Calculated properties

orthorhombic Sn3Pd2RhY2La in Amm2 was studied in DFT-PBEsol, where its volume per atom equals 21.6 A^3/atom. Li2ZnSi in P63/mmc was studied in DFT (r2SCAN), where its volume per atom equals 15.6 A^3/atom. Measurements on Li2ZnSi (P-3m1) find a volume of 16.06 Å³/atom (diffraction). Within DFT (r2SCAN), tetragonal Ir2YSi2 in I4/mmm is found to have a volume per atom of 16.4 A^3/atom. In the lab, Ir2YSi2 (P4/nmm) shows a volume of 16.12 Å³/atom (293 K, diffraction). monoclinic CuLiO2 in P21/m was studied in r2SCAN+U+rVV10, where its volume per atom equals 9.7 A^3/atom. Within r2SCAN+U, MnGeO4 in Cmmm is found to have a volume per atom of 9.3 A^3/atom. Within DFT (r2SCAN), Sr3MgSi2O8 in C2/c is found to have a volume per atom of 12.8 A^3/atom. When Sr3MgSi2O8 (P21/c) is measured, the volume is 12.78 Å³/atom (diffraction). cubic YbTe in Fm-3m was studied in OFR2, where its volume per atom equals 29.4 A^3/atom. Experimentally, it has a volume of 32.25 Å³/atom (diffraction). tetragonal InZnLuY in I4/mmm was studied in SOGGA, where its volume per atom equals 22.6 A^3/atom.